Calculations on K2Se [Fm-3m] (on the lattice of K2Te) with HSE06@PBE yield a calculated direct band gap of 2.611 eV. As measured, In0.5Ga0.5N (alloy, wurtzite, P63mc) has a band gap of 1.75 eV (film, 295 K, optical absorption). Calculations on GaInN2 [I-42d] with r2SCAN meta-GGA yield a calculated direct band gap of 0.860 eV.